Within PET-MAD-S 1.6 (machine-learned potential), ordered Cd0.75Mg0.25S0.5Te0.5 (space group P3m1) (at p = 6 GPa) is found to have a lowest optical-branch frequency at the BZ center (negative for an imaginary mode) of 22.51 cm⁻¹.

PbPtO4 (space group I41md) (on the lattice of SnPtO4) was studied in HSE06 hybrid DFT, where its lowest optical-branch frequency at the BZ center (negative for an imaginary mode) equals -123.2 cm⁻¹.

CdN6 (space group C2) (-1.2% [100] uniaxial strain) was studied in DFT (PBEsol), where its lowest optical-branch frequency at the BZ center (negative for an imaginary mode) equals 50.31 cm⁻¹, its mean clamped-ion dielectric constant equals 3.479 and its long-wavelength refractive index n∞ averaged over polarisation directions equals 1.865.

Sr2PdGe (space group Amm2) was studied in DFT (PBEsol), where its lowest optical-branch frequency at the BZ center (negative for an imaginary mode) equals 57.43 cm⁻¹, its electron-phonon coupling constant λ equals 0.438 and its electronic MFP λe (T = 300 K) equals 4.077 nm.

CaAg2Sn3 (space group P6/mmm) (on the lattice of BaAg2Sn3) was studied in HSEsol, where its lowest optical-branch frequency at the BZ center (negative for an imaginary mode) equals 12.86 cm⁻¹.

Ca2LaBiO6 (space group C2/m) was studied in r2SCAN meta-GGA, where its lowest optical-branch frequency at the BZ center (negative for an imaginary mode) equals -30.53 cm⁻¹, its mean clamped-ion dielectric constant equals 4.188 and its long-wavelength refractive index n∞ averaged over polarisation directions equals 2.046.

Within DFT (PBEsol), Ti2AgCu (space group P4mm) (using the Hf2AgCu cell parameters) is found to have a lowest optical-branch frequency at the BZ center (negative for an imaginary mode) of 109.4 cm⁻¹.

Within PET-MAD-S 1.6 (machine-learned potential), Hg2SiTe4 (space group I-42m) is found to have a lowest optical-branch frequency at the BZ center (negative for an imaginary mode) of 29.47 cm⁻¹, an orientation-averaged phonon thermal conductivity at 300 K of 1.073 W/m·K, a lattice thermal conductivity perpendicular to the c axis at 300 K of 0.948 W/m·K, a c-axis lattice thermal conductivity at 300 K of 1.323 W/m·K and an orientation-averaged phonon thermal conductivity at 300 K for isotopically pure material of 1.083 W/m·K.

Within PBE0, RbBrCl2 (space group R-3m) is found to have a lowest optical-branch frequency at the BZ center (negative for an imaginary mode) of 44.43 cm⁻¹.

MgScSe2 (space group P4/mmm) was studied in DFT (PBEsol), where its lowest optical-branch frequency at the BZ center (negative for an imaginary mode) equals 76.82 cm⁻¹.

Within PET-OMAD-S (machine-learned potential), InAlBSb3 (space group Pmn21) is found to have a lowest optical-branch frequency at the BZ center (negative for an imaginary mode) of 36.48 cm⁻¹, an orientation-averaged phonon thermal conductivity at 300 K of 9.125 W/m·K and an orientation-averaged phonon thermal conductivity at 300 K for isotopically pure material of 9.224 W/m·K.

AgIn5S8 (space group P-42m) was studied in PET-MAD-S 1.6 (machine-learned potential), where its lowest optical-branch frequency at the BZ center (negative for an imaginary mode) equals 35.45 cm⁻¹, its orientation-averaged phonon thermal conductivity at 300 K equals 1.468 W/m·K, its lattice thermal conductivity perpendicular to the c axis at 300 K equals 1.947 W/m·K, its c-axis lattice thermal conductivity at 300 K equals 0.509 W/m·K and its orientation-averaged phonon thermal conductivity at 300 K for isotopically pure material equals 1.473 W/m·K. Experimentally, AgIn5S8 (alloy, Fd-3m) has a thermal conductivity of 2.6 W/(m K) (300 K, absolute steady-state method).

In4GaPAs4 (space group Imm2) (-2.4% uniaxial strain along [010]) was studied in r2SCAN meta-GGA, where its lowest optical-branch frequency at the BZ center (negative for an imaginary mode) equals 44.60 cm⁻¹.

Within DFT (PBEsol), InAlSn2 (space group P4/mmm) is found to have a lowest optical-branch frequency at the BZ center (negative for an imaginary mode) of 46.66 cm⁻¹.

Within r2SCAN+D3(BJ), hafnium disulfide (space group Fd-3m) is found to have a lowest optical-branch frequency at the BZ center (negative for an imaginary mode) of 52.14 cm⁻¹, an orientation-averaged phonon thermal conductivity at 300 K of 5.507 W/m·K and an orientation-averaged phonon thermal conductivity at 300 K for isotopically pure material of 5.529 W/m·K.

MgCdInBi (space group Pmmm) was studied in r2SCAN meta-GGA, where its lowest optical-branch frequency at the BZ center (negative for an imaginary mode) equals -44.51 cm⁻¹.

Ta3Ti2 (space group I4/mmm) was studied in PET-OMat-S (machine-learned potential) (remark: doubtful: it relaxed to a cell whose proportions differ from the given one's by over 8%), where its lowest optical-branch frequency at the BZ center (negative for an imaginary mode) equals 70.83 cm⁻¹.

Within PET-OMAD-S (machine-learned potential), lithium molybdate (space group Fd-3m) is found to have a lowest optical-branch frequency at the BZ center (negative for an imaginary mode) of 183.2 cm⁻¹.